| compound | symmetry | system | experimental value | theory | remark | result |
|---|---|---|---|---|---|---|
| HfZrCrMn3 | R3m | - | - | PBEsol+DMFT | - | γel 36.804 mJ/(mol K²) |
| Co3Ni2Pt | P2/m | - | - | PBEsol+DMFT | - | γel 112.56 mJ/(mol K²) |
| CrGaRu2Zn | P4/mmm | periodic 1/1 multilayer | - | PBEsol+DMFT | - | γel 22.640 mJ/(mol K²) |
| a-Si0.38Se0.33As0.29 | - | - | - | r2SCAN+rVV10 | a learned potential made the glass | vibrational entropy S_vib at 300 K 3.82 k_B per atom; ZPE 41.0 meV atom⁻¹ |
| GaNd3NiS7 | P63 | - | - | DFT-r2SCAN | - | S_vib at 50 K 38 J/(mol K); S_vib at 100 K 121 J/(mol K); S_vib at 200 K 270 J/(mol K); S_vib at 298 K 374 J/(mol K); S_vib at 600 K 575 J/(mol K); S_vib at 1000 K 726 J/(mol K) |
| Pd3RhZr8 | P4/mmm | - | - | DFT-r2SCAN | - | formation energy relative to the convex hull 3 meV atom⁻¹; E_coh 5.79 eV/atom; N(EF) 0.71 per eV per atom; bare Sommerfeld coefficient 19.9 mJ/(mol K²); ρ_calc 8.04 g/cm3 |
| CaCoScY2 | P4/mmm | - | - | DFT-r2SCAN | - | formation energy relative to the convex hull 147 meV atom⁻¹; E_coh 3.79 eV/atom; N(EF) 0.99 per eV per atom; bare Sommerfeld coefficient 11.65 mJ/(mol K²); ρ_calc 3.74 g/cm3 |
| GdO4V2 | Fddd | - | - | harmonic phonons (r2SCAN+U, with PBEsol+U's Born charges) | - | lattice vibrational entropy at 298 K from r²SCAN+U harmonic phonons 140.0 J/(mol K); r2SCAN+U harmonic constant-volume heat capacity at 298 K 138.6 J/(mol K); lowest phonon frequency at cell-doubling wave vectors (r2SCAN+U, negative if imaginary) 44 cm^-1; ratio of upper to lower edge of the lowest phonon band gap (r2SCAN+U, 1 if no gap) 1; highest zone-centre mode frequency from r²SCAN+U, neglecting LO–TO splitting 650 cm^-1; r2SCAN+U most negative phonon frequency (0 if no imaginary modes) 0 cm^-1 |
| CuFe5Ti6 | Immm | - | - | DFT-r2SCAN | - | formation energy relative to the convex hull 30 meV atom⁻¹; E_coh 4.79 eV/atom; N(EF) 0.75 per eV per atom; bare Sommerfeld coefficient 21.2 mJ/(mol K²); ρ_calc 6.45 g/cm3 |
| Al2S2Se | C2/m | - | - | r2SCAN+rVV10 | - | Cv(50 K) 23.5 J/(mol K); Cv(100 K) 56.0 J/(mol K); Cv(200 K) 93.0 J/(mol K); Cv(298 K) 108.0 J/(mol K); Cv(600 K) 120.0 J/(mol K); Cv(1000 K) 123.0 J/(mol K) |
| HfScZn6 | Amm2 | - | - | DFT-r2SCAN | - | formation energy relative to the convex hull 15 meV atom⁻¹; E_coh 2.69 eV/atom; N(EF) 0.37 per eV per atom; bare Sommerfeld coefficient 7.04 mJ/(mol K²); ρ_calc 8.04 g/cm3; DFT+SOC formation energy -0.287 eV/atom |
| MnRuTi2 | Fm-3m | - | - | DFT-r2SCAN | - | formation energy relative to the convex hull 27 meV atom⁻¹; E_coh 5.18 eV/atom; N(EF) 0.63 per eV per atom; bare Sommerfeld coefficient 5.92 mJ/(mol K²); ρ_calc 7.47 g/cm3 |
| MoZn | I4/mmm | - | - | DFT-r2SCAN | - | formation energy relative to the convex hull 96 meV atom⁻¹; E_coh 3.51 eV/atom; N(EF) 0.33 per eV per atom; bare Sommerfeld coefficient 1.56 mJ/(mol K²); ρ_calc 9.03 g/cm3 |
| Ba2GeSnTe5 | Cmc21 | - | - | r2SCAN+rVV10 | - | formation energy relative to the convex hull 25 meV atom⁻¹; E_coh 3.75 eV/atom; N(EF) 0.18 per eV per atom; bare Sommerfeld coefficient 3.78 mJ/(mol K²); ρ_calc 5.71 g/cm3; DFT+SOC formation energy -1.028 eV/atom |
| HfZn | Pm-3m | - | - | DFT-r2SCAN | - | formation energy relative to the convex hull 11 meV atom⁻¹; E_coh 4.15 eV/atom; N(EF) 0.23 per eV per atom; bare Sommerfeld coefficient 1.10 mJ/(mol K²); ρ_calc 11.48 g/cm3; DFT+SOC formation energy -0.237 eV/atom |
| CNb3S3 | P21/m | - | - | DFT-r2SCAN | - | formation energy relative to the convex hull 49 meV atom⁻¹; E_coh 6.20 eV/atom; N(EF) 0.30 per eV per atom; bare Sommerfeld coefficient 5.04 mJ/(mol K²); ρ_calc 5.61 g/cm3 |
| CoSi2Y2 | C2/m | (010) surface plane, 4.1 Å thick | - | PBEsol+DMFT | - | γel 16.485 mJ/(mol K²) |
| AlYZr2 | Cmcm | - | - | DFT-r2SCAN | - | formation energy relative to the convex hull 99 meV atom⁻¹; E_coh 4.98 eV/atom; N(EF) 1.07 per eV per atom; bare Sommerfeld coefficient 10.08 mJ/(mol K²); ρ_calc 5.04 g/cm3 |
| MnGa4 | Im-3m | +1.5% shear strain between [110] and [001] | MnGa4 (Im-3m): Sommerfeld coefficient = 9.15 mJ/(mol K²) (at low temperatures, by relaxation calorimetry, on several crystals glued together) | PBEsol+DMFT | not the ground state | γel 18.790 mJ/(mol K²) |
| B4Rh6Sr | P6/mmm | - | - | r2SCAN, quasi-harmonic to first order, at constant pressure, with the electrons' part, if any | - | r2SCAN-calculated heat capacity Cp at 300 K 236 J/(mol K) |
| TaMoCSe2 | P3m1 | - | - | PBEsol+DMFT | - | γel 4.680 mJ/(mol K²) |
| ilmenite-type AsLiO3 | R-3 | - | - | DFT-r2SCAN | - | S_vib at 50 K 2.5 J/(mol K); S_vib at 100 K 11.0 J/(mol K); S_vib at 200 K 39.0 J/(mol K); S_vib at 298 K 68.5 J/(mol K); S_vib at 600 K 139.0 J/(mol K); S_vib at 1000 K 198.5 J/(mol K) |
| LaHfSi4C2N5 | Cmc21 | - | - | r2SCAN, harmonic, at constant volume | - | r²SCAN-calculated harmonic lattice heat capacity Cv at 298 K 200 J/(mol K) |
| MnNi4Pt | F-43m | - | - | DFT-r2SCAN | - | formation energy relative to the convex hull 115 meV atom⁻¹; E_coh 4.72 eV/atom; N(EF) 0.95 per eV per atom; bare Sommerfeld coefficient 13.44 mJ/(mol K²); ρ_calc 11.21 g/cm3; DFT+SOC formation energy -0.135 eV/atom |